DFT results

rhombohedral lanthanum aluminate in No. 167 was studied in PET-OMAD-S (machine-learned potential), where its atomic volume equals 11.0 Å³ per atom. As measured, it has a volume of 10.85 Å³/atom (diffraction).

KPO2Br2 in No. 15 was studied in r²SCAN+rVV10, where its magnetic moment per atom equals 0.00 μB/atom.

Ca2CoAlO5 in No. 5 was studied in r2SCAN, where its formation enthalpy equals -2.72 eV/atom.

Within r2SCAN, LuMgGa in No. 189 is found to have a calculated E_gap of 0.00 eV.

Within r²SCAN+rVV10, graphite (carbon) in No. 194 (biaxially strained by -0.5% in the (0001) plane) is found to have a calculated E_gap of 0.00 eV. As measured, unstrained C (graphite, P63/mmc) has a band gap of 0.0 eV (0 K).

Gd6SiS7 in No. 146 was studied in r2SCAN, where its site magnetic moment (max.) equals 7.00 μ_B, its J_s equals 0.00 T and its energetic preference for ferromagnetism over the lowest-lying alternative ordering equals -8 meV per magnetic atom.

Within r2SCAN, Na3FeO2 in No. 12 is found to have a crystal density of 2.43 g/cm^3, an energy relative to the most stable decomposition products of 69 meV atom⁻¹ and a cohesive energy (E_coh) of 3.52 eV/atom.

Cu2ZnTiS4 in No. 31 was studied in HSE06, where its calculated min. direct gap equals 1.91 eV.

Within phonons alone in PBEsol, at 300 K, YbRu2P2 in No. 139 is found to have an electron λ_mfp(300 K) of 13.9 nm.

Within r2SCAN, In3AsS3 in Amm2 is found to have a formation enthalpy of -0.60 eV/atom.

In3AlN4 in No. 166 was studied in r2SCAN (remark: doubtful), where its harmonic mean of the directional hole effective masses equals 0.649 mₑ.

carobbiite (potassium fluoride) (under 6 GPa) was studied in PBE0, where its calculated E_gap equals 9.94 eV. When KF (rocksalt, Fm-3m) at ambient pressure is measured, the band gap is 10.7 eV.

HoPdPt4 in No. 216 was studied in a learned potential, quasi-harmonic to first order, on a structure that the potential relaxed and DFT didn't, where its α_L (directional avg., 300 K, ML potential) equals 9.7 ×10⁻⁶ K⁻¹, its average coefficient of linear thermal expansion between 300 and 1000 K from a machine-learned interatomic potential equals 9.9 ×10⁻⁶ K⁻¹, its MLIP-predicted mode-averaged Gruneisen parameter at T = 300 K equals 2.47, its thermal pressure coefficient at 300 K from a machine-learning potential equals 5.84 MPa/K, its lattice thermal expansion coefficient (1/a)(da/dT) at 300 K with an ML potential equals 9.7 ×10⁻⁶ K⁻¹ and its coefficient of thermal expansion in the b direction at 300 K calculated with a machine learning interatomic potential equals 9.7 ×10⁻⁶ K⁻¹.

α-GeTe in R3m (+0.75% biaxial strain in the (0001) plane) was studied in r2SCAN, where its strain along the (0001) plane normal equals -0.774 %.

NiSeO4·H2O in C2/c was studied in r²SCAN+U+rVV10, where its formation enthalpy equals -1.04 eV/atom.

Within r2SCAN, hcp lutetium is found to have an atomic volume of 29.0 Å³ per atom. Measurements on Lu (P63/mmc) find a volume of 29.50 Å³/atom (diffraction).